Computed values

| compound | space group | observed | method | remark | result |
|---|---|---|---|---|---|
| MoTeS/MoS₂ van der Waals heterostructure | - | - | r2SCAN+rVV10 with HSE06 band edges | - | CBO (MoTeS − MoS₂) -0.570 eV |
| IrCs₂Cl₂F₄ | I4/mmm, tetragonal | - | r2SCAN+rVV10 | - | μ_Ir 0.52 Bohr magnetons; μ_F 0.06 Bohr magnetons |
| CoSi₂(111) deposited on NbBO₄(100) | - | - | r2SCAN+rVV10 | this method failed a lab check: work of separation | work of interfacial separation 1.41 J m⁻² |
| Na6O(AsO4)Br | F-43m | - | r2SCAN meta-GGA | - | average Bader volume per Na atom 9.6 Å3; average Bader volume per As atom 8.0 Å3; average Bader volume per O atom 20.4 Å3; average Bader volume per Br atom 48.2 Å3 |
| TiCs₂F₆ | P-3m1, trigonal | - | r2SCAN meta-GGA | without LO-TO splitting | highest optical phonon frequency at Γ 589 cm^-1 |
| Co4AuSe8 | F-43m | - | r2SCAN meta-GGA | - | plasma energy 2.55 eV; Fermi-surface rms average of vF 2.71 ×10⁵ m/s; ρ0λ product 23.5 ×10⁻¹⁶ Ω m² |
| BaCu2GeS4 | P3121 | band gap 2.47 eV (powder) | HSE06 hybrid DFT | - | calculated direct band gap 2.39 eV; calculated band gap with SOC 2.38 eV |
| NbNiAl | Amm2 | - | r2SCAN meta-GGA | - | net spin moment 0.22 μ_B/atom |
| ZrIr₃/3C-SiC(110) metal-semiconductor junction | - | - | r2SCAN with HSE06 band edges | this method failed its lab check | Schottky barrier height for electrons 0.81 eV; Schottky barrier height for holes 1.41 eV |
| O3-VNaS₂ | - | - | r2SCAN meta-GGA | - | E_form -1.33 eV/atom |
| TmErO₂Se | P2₁/m, monoclinic | - | r2SCAN meta-GGA | 4f levels left out | formation energy relative to the convex hull 0.0 meV atom⁻¹; mass per unit volume 8.38 g/cm3 |
| Ti₄N₂PSe | P-6m2, hexagonal | - | DFT (PBEsol) | - | lowest ω_opt(Γ) (< 0 if imaginary) 146.6 cm^-1; ab-plane electron-phonon resistivity at room temperature 21.24 μΩ-cm; phonon-limited resistivity along the c axis at room temperature 16.48 μΩ-cm; total EPC strength λ 0.309; electron mean free path λ (300 K) 7.917 nm |
| BaNbO₃(100) deposited on ZrSi₂(010) | - | - | r2SCAN+rVV10 | - | work of interfacial separation 2.46 J m⁻²; shortest film–substrate distance 2.17 Å |
| CaRh2PdC | P4/mmm | - | r2SCAN meta-GGA | - | bare intraband plasma frequency ħω_p 3.35 eV; lowest unscreened intraband plasma energy over electric-field directions 3.04 eV; lowest plasmon excitation energy 11.53 eV; plasmonic quality factor −ε1/ε2 at 633 nm 0.07; opaque-surface solar absorptance α_sol 46 %; luminous transmittance of a 10 nm thick film 25 % |
| NbTl₂Br₂Cl₄ | C2/m, monoclinic | - | HSE06 hybrid DFT | - | calculated direct band gap 1.60 eV |
| HfSc₂ | C2/m, monoclinic | - | r2SCAN meta-GGA | - | Sc spin moment magnitude (with SOC) 0.19 Bohr magnetons; total spin moment M_spin with spin–orbit coupling (SOC) 0.61 μB per formula unit |